| Compound | Space group | System | expt. | Theory | Remark | Result |
|---|---|---|---|---|---|---|
| CsBaF3 (cesium barium fluoride) | R3c | - | - | r2SCAN | - | conduction-band effective mass 0.49 m_e |
| In2ZrBr6 (indium zirconium bromide) | R-3 | - | - | HSE06 | - | computed minimum direct band gap 3.051 eV |
| CuScSnS4 | Imma | - | - | r2SCAN | - | closest Cu–S contact distance 2.30 angstrom; closest Sc–S contact distance 2.57 angstrom; closest Sn–S contact distance 2.57 angstrom |
| orthorhombic ZrCaO3 | - | Dy-for-Ca substitution | - | HSE06 | further charges may be stable; 4f levels left out | charge-state transition level (+1/0) referenced to the VBM 5.66 eV; charge-state transition level (+1/0) under the CBM 0.00 eV |
| Ba2Rh2SnSi (barium rhodium tin silicide) | P4mm | - | - | r2SCAN+rVV10 | - | logarithmic volume derivative of the magnetic moment -1.22; inverse volume compressibility 24.4 GPa |
| PbSe (100)/AlF3 (01-12) heterojunction | - | - | - | r2SCAN+rVV10 with HSE06 band edges | - | valence band offset (PbSe relative to AlF3) 8.98 eV |
| Pnma Ni2Si(101) on P63/mmc MnTe(0001) | - | - | - | r2SCAN+rVV10 | this method failed a lab check: work of separation | W_sep 1.64 J/m^2 |
| Al5Ge | Cmmm | - | - | r2SCAN | - | shear modulus G 22.6 GPa; Young's modulus 62.4 GPa; Poisson's ratio 0.38; density ρ 3.54 g/cc; inverse volume compressibility 85.0 GPa; universal elastic anisotropy index 0.32 |
| 2H-WS2 | P63/mmc | +1.5% uniaxial strain along [11-20] | unstrained WS2 (P63/mmc): volume 17.68 Å³/atom (diffraction) | LDA | - | mean atomic volume 17.3 A^3/atom |
| CaAcAgTe3 | P21/m | Er on Ca's site | - | r2SCAN+rVV10 with HSE06 band edges | 4f levels left out | charge-state transition level (+1/0) referenced to the VBM 1.45 eV; charge-state transition level (+1/0) under the CBM 0.03 eV |
| Zr2Ti3Ge4 (zirconium titanium germanide) | P21/c | - | - | r2SCAN | - | compression modulus 141 GPa |
| AgAuGeSe3 | Cc | - | - | r2SCAN | - | magnetic moment 0.00 μ_B/atom |
| CuMn3O8 (copper manganese oxide) | R-3m | - | - | r2SCAN+U | - | logarithmic volume derivative of the magnetic moment 0.54; inverse volume compressibility 102 GPa |
| Cs2CaCd2Te4 (cesium calcium cadmium telluride) | C2/m | - | - | B1WC | - | computed bandgap energy 2.35 eV |
| ZnTl2SiTe4 | I-42m | - | - | HSE06 | - | computed Eg (direct) 1.00 eV |
| FeSeO3F | P21/c | - | - | HSE06 | - | computed Eg (direct) 3.76 eV |
| ZnSiAs2 | Pna21 | - | - | r2SCAN | - | mean atomic volume 21.5 A^3/atom |
| Y2Rh4AlGe3 (yttrium rhodium aluminum germanide) | P-4m2 | - | - | PET-OMAD-S (machine-learned potential) | - | compression modulus 142 GPa |
| Tl2HfBr2Cl4 | C2/m | - | - | HSE06 | - | computed bandgap energy 4.46 eV |
| AgCs3Te2O8 | P-3m1 | - | - | r2SCAN shifted to the HSE06 gap | - | optical absorption edge at 1 μm⁻¹ (direct transitions only) 3.66 eV; computed offset of the absorption onset above the band gap 0.34 eV; optical absorption edge at 10 μm⁻¹ (direct transitions only) 4.47 eV; optical absorption coefficient for vertical transitions at a wavelength of 589 nm 0.00 per μm; ideal solar cell efficiency for a 0.5 μm thick absorber with direct absorption only 0.8 % |
| KZnF3 (100)/Rb2Se3 (010) interface | - | - | - | r2SCAN+rVV10 | - | W_sep 0.73 J/m^2; shortest nearest-neighbour distance across the interface 2.56 angstrom; interface dipole 1.88 eV |
| La3SnO6 (lanthanum tin oxide) | Cmc21 | - | - | HSE06+SOC | - | b-axis electrical conductivity per relaxation time σ/τ of the undoped material at room temperature 2.2 ×10¹⁸ per Ω m s |
| SrPtP (strontium platinum phosphide) | P-6m2 | - | - | r2SCAN | - | mean atomic volume 22.0 A^3/atom |
| K2AmF7 | C2/c | - | - | HSE06 | - | computed Eg (direct) 2.38 eV |
| Cr-Al compound Cr2Al | P-3m1 | - | - | r2SCAN | - | ρ × λ (worst axis) 353 ×10⁻¹⁶ Ω m² |
| non-crystalline Si40N40O20 (at.%) | - | Fe-for-Si substitution, mean over sites | - | HSE06 | this method failed its lab check in oxides; a learned potential made the glass; only 2 of 6 sites gave a value | U_eff = E(q+1) + E(q−1) − 2E(q) at q = 0 1.01 eV |
| ZnGaN2 | R3m | - | - | r2SCAN | - | density ρ 5.62 g/cc; signed distance to the hull of all other phases (positive above) 75 meV/atom; E_coh 3.74 eV atom⁻¹; DOS at EF 0.10 per eV per atom |
| Ba-Rh compound BaRh | Pnma | - | - | r2SCAN | - | mean Ba Bader volume 29.7 Å3; mean Rh Bader volume 30.5 Å3 |
| Y-Sc-In compound Y3ScIn4 | Im-3m | on the lattice of Y3ScAl4 | - | r2SCAN | - | ⟨dNN⟩ 3.074 angstrom; mean In-site bond distance (CN = 8) 3.074 angstrom |
| Bi2Ir5RhTi2Hf4Sb4 | P21/m | - | - | r2SCAN | - | density ρ 12.93 g/cc; signed distance to the hull of all other phases (positive above) 386 meV/atom; E_coh 5.56 eV atom⁻¹; DOS at EF 0.27 per eV per atom |
| Pd-In-Sn compound PdIn8Sn2 | C2/m | - | - | r2SCAN | - | Pd 4d partial density of states at the Fermi level per eV per Pd atom 0.20; In 5s partial density of states at the Fermi level per eV per In atom 0.12; In 5p partial density of states at the Fermi level per eV per In atom 0.28; Sn 5s partial density of states at the Fermi level per eV per Sn atom 0.075; Sn 5p partial density of states at the Fermi level per eV per Sn atom 0.31 |
| Nb6C5N | C2/m | - | - | r2SCAN with the coupling to phonons | - | electronic specific heat coefficient γ calculated with r2SCAN 20.75 mJ/(mol K²) |